Calculated properties

Calculations on Hf4CN3 (space group C2/c) with DFT (PBEsol) yield a cell volume per atom of 11.6 Å³ per atom. With DFT (PBEsol), we obtain for Rb2NaLiTe2 (space group P-4m2) a cell volume per atom of 34.1 Å³ per atom. With PET-OMat-S (machine-learned potential), we obtain for ZrNiGe4 (space group P4/mmm) a cell volume per atom of 18.1 Å³ per atom. With DFT (r2SCAN), we obtain for Gd3N2S (space group P-3m1) a cell volume per atom of 17.4 Å³ per atom. With HSE06+D3(BJ), we obtain for AsTeCl (space group C2/m) a cell volume per atom of 25.6 Å³ per atom. With optB88-vdW, we obtain for NbSiSe (space group P4/nmm) a cell volume per atom of 19.1 Å³ per atom. With DFT (r2SCAN), we obtain for MgLa2Y (space group P4mm) (-1.6% biaxial strain in the (001) plane) a cell volume per atom of 32.6 Å³ per atom. Calculations on C5H7BrO2Pd (space group P-1) with r2SCAN+rVV10 yield a cell volume per atom of 10.9 Å³ per atom. As measured, it has a volume of 11.34 Å³/atom (100 K, diffraction). Calculations on SnSi5Ge6 (space group C222) with DFT (LDA) yield a cell volume per atom of 22.1 Å³ per atom. With rVV10, we obtain for C4H12CuN2O6 (space group C2/c) a cell volume per atom of 8.2 Å³ per atom. In experiments on it, the volume is 8.51 Å³/atom (diffraction). With Stillinger-Weber (force field), we obtain for wurtzite ZnSe (space group P6_3mc) ((11-20) in-plane biaxial strain of +1%) a cell volume per atom of 23.0 Å³ per atom. As measured, unstrained ZnSe (P63mc) has a volume of 22.39 Å³/atom (diffraction). Calculations on Hg2PoSe (space group P2/m) with r2SCAN+rVV10 yield a cell volume per atom of 31.6 Å³ per atom. Calculations on ScMoFe (space group Imma) with DFT (r2SCAN) yield a cell volume per atom of 16.4 Å³ per atom. With DFT (r2SCAN), we obtain for Ho2Mo2C3 (space group C2/m) a cell volume per atom of 14.6 Å³ per atom. Experimentally, it has a volume of 14.50 Å³/atom (diffraction). With DFT (r2SCAN), we obtain for Li3CuF6 (space group R-3) a cell volume per atom of 10.0 Å³ per atom. With r2SCAN+rVV10, we obtain for Nb2CN (space group Amm2) a cell volume per atom of 11.8 Å³ per atom. Calculations on LaRhGa6 (space group P4/mmm) with hybrid DFT (HSE06) yield a cell volume per atom of 18.8 Å³ per atom. Calculations on Rh6Pt (space group C2/m) with DFT (PBEsol) yield a cell volume per atom of 13.7 Å³ per atom. With DFT (r2SCAN), we obtain for quaternary Heusler VFeCoAl (space group F-43m) a cell volume per atom of 11.8 Å³ per atom. Calculations on KCuCl2 (space group R-3m) (-1% biaxial strain in the (0001) plane) with DFT (r2SCAN) yield a cell volume per atom of 34.9 Å³ per atom. With DFT (r2SCAN), we obtain for a chemically disordered alloy of Sc1.5Gd0.5O3 (space group Ia-3) a cell volume per atom of 12.8 Å³ per atom. Calculations on KCeTe2 (space group R-3m) with r2SCAN+rVV10 yield a cell volume per atom of 37.7 Å³ per atom. With DFT (LDA), we obtain for Cu3Al5 (space group Pmm2) a cell volume per atom of 13.6 Å³ per atom. With r2SCAN+U+rVV10, we obtain for AgMoBr6 (space group R-3) a cell volume per atom of 26.7 Å³ per atom.